The ionization energy of the bromine atom is 11.81 eV.

In the gas phase, aluminum has an ionization energy of 5.99 eV as a free atom.